Q: What does DFT (r2SCAN) give for VZn [P4/mmm, tetragonal]?
A: The E_f is 0.01 eV atom⁻¹.

Q: What does r2SCAN+U give for Rb₃Mn₂AuF₁₂ [Pmm2, orthorhombic]?
A: The E_f is -2.58 eV atom⁻¹.

Q: What does r2SCAN+rVV10 give for NaZn₂Cl₅ [P2₁, monoclinic]?
A: The net spin moment is 0.00 μB/atom.

Task: estimate the r2SCAN+rVV10 result for Cs₂PoF₆ [Fm-3m, cubic].
Answer: shear modulus G 5 GPa and tensile modulus 15 GPa

Q: What does DFT (r2SCAN) give for BaHgO₂ [P6₃22, hexagonal]?
A: The atomic volume is 21.2 A^3/atom.
Experimentally, BaHgO2 (P6322) has a volume of 20.59 Å³/atom (diffraction).

Q: What does r2SCAN+U give for Mn₃TeO₆ [R-3, rhombohedral]?
A: The site magnetic moment (max.) is 4.19 μB, the saturation magnetic polarisation J_s is 0.00 T and the FM stabilisation energy against the most favourable competing order is -15 meV per magnetic atom.

Task: estimate the DFT (r2SCAN) result for Gd2ScC2I [P-3m1] (remark: the magnetic order is undecided).
Answer: net spin moment 0.00 μB/atom

Q: What does DFT (r2SCAN) give for NaMgSb [P4/nmm, tetragonal]?
A: The atomic volume is 27.4 A^3/atom.
In experiments on it, the volume is 27.57 Å³/atom (diffraction).

Q: What does DFT (r2SCAN) give for Mn₂OICl [I4mm, tetragonal]?
A: The E_f is -1.40 eV atom⁻¹.

Task: estimate the HSE06@PBE result for Li₂ZrN₂ [P-3m1, trigonal] (uniaxial strain ε = -1% along [11-20]).
Answer: calculated electronic band gap 2.86 eV

Q: What does r2SCAN, averaged at 300 K give for Ba₂HfO₄ [I4/mmm, tetragonal]?
A: The mean hole effective mass m_h* is 1.81 m0.

Task: estimate the rigid-ion Morse (force field) result for ordered Mg₀.₅Zn₀.₅O [P3m1, trigonal] (biaxial ε_∥ = +2%, (0001) plane).
Answer: atomic volume 11.9 A^3/atom

Task: estimate the r2SCAN+rVV10 result for AlGeSe [P-3m1].
Answer: first-step mass loss due to Se release 44.2 %

Task: estimate the a learned potential, quasi-harmonic to first order, on a structure that the potential relaxed and DFT didn't result for Mn2S3O12 [P212121].
Answer: orientationally averaged coefficient of linear thermal expansion α at room temperature from a machine-learned interatomic potential 11.6 10⁻⁶/K, average coefficient of linear thermal expansion between 300 and 1000 K from a machine-learned interatomic potential 13.4 10⁻⁶/K, Grüneisen parameter γ at room temperature (MLIP) 0.76, MLIP-predicted isochoric thermal pressure coefficient at room temperature 1.51 MPa/K, linear thermal expansion coefficient along the a axis at room temperature from a machine-learning potential 15.7 10⁻⁶/K and α_b (300 K, MLIP) 9.5 10⁻⁶/K

Q: What does r2SCAN+rVV10 give for LiMgAlAs₂ [P-4m2, tetragonal]?
A: The density ρ is 3.35 g/cc, the energy above the convex hull of competing phases is 127 meV/atom and the cohesive energy E_c is 3.31 eV atom⁻¹.

Task: estimate the LDA (VWN) result for IrPd [P4/mmm, tetragonal].
Answer: calculated electronic band gap 0.00 eV